Calculated properties

| Crystal | Symmetry | measured | Method | Remark | Formation energy [eV/atom] |
|---|---|---|---|---|---|
| Ga4SbSe3 | I4/mmm | - | r2SCAN+SOC | - | -0.31 |
| C₆F₄I₂ | P2₁/c | - | r2SCAN+D3(BJ) | - | -0.60 |
| SrGe₂O₃S₂ | P2₁/c | - | r2SCAN | - | -1.77 |
| ordered Ba₀.₇₅Sr₀.₂₅Mg | Im-3m | - | PBEsol | - | -0.06 |
| In12Ga11Ge2P23 | P3m1 | - | r2SCANh | - | -0.37 |
| RuZnP | Pnma | - | r2SCAN | - | -0.40 |
| Cs₆RbKAg₄P₄ | Cm | - | LDA | doubtful: it includes the strain energy of another functional's geometry | -0.40 |
| lorándite TlAsS₂ | - | - | LAK | - | -0.40 |
| CsSmCdSe₃ | Cmcm | - | PBE | - | -1.38 |
| Sc₃GaB₄ | Pmmm | - | r2SCAN | - | -0.78 |
| FeClO2 | P2/c | - | r2SCAN+U | - | -0.84 |
| UOIBr₂ | C2/m | - | r2SCAN+rVV10 | - | -1.90 |
| Mn₃Si | Fm-3m | formation enthalpy = -25.6 kcal/mol (298 K) | MS2 | - | -0.34 |
| orthorhombic perovskite SmFeO₃ | - | formation enthalpy = -1355 kJ/mol (298.15 K, solid-state electrochemical cells and DSC) | revTPSS | - | -2.44 |
| 2H-WSe₂ | P6₃/mmc | formation enthalpy = -185.3 kJ/mol (298 K) | optB88-vdW | - | -0.54 |
| CuRhF₆ | P-31c | - | r2SCAN | - | -1.78 |
| Ti₆Fe₇ | R-3m | - | MACE-MPA-0 (machine-learned potential) | - | -0.23 |
| C₁₄H₂₀N₂O | P-1 | - | r2SCAN+rVV10 | - | -0.12 |
| CaIn₆Bi | Cmmm | - | r2SCAN | - | -0.16 |
| VAg2 | Immm | - | optB88-vdW | not the ground state; doubtful: it includes the strain energy of another functional's geometry | 0.41 |
| Bi₃AsTe₆ | R3m | - | optB86b-vdW | - | -0.15 |
| skutterudite CeOs₄P₁₂ | - | - | vdW-DF3-opt2 | - | -0.66 |
| ZrNbCrC | P-6m2 | - | PBEsol | - | -0.06 |
| Cs₃RbPd₂Te₃Se | P1 | - | r2SCAN | - | -0.98 |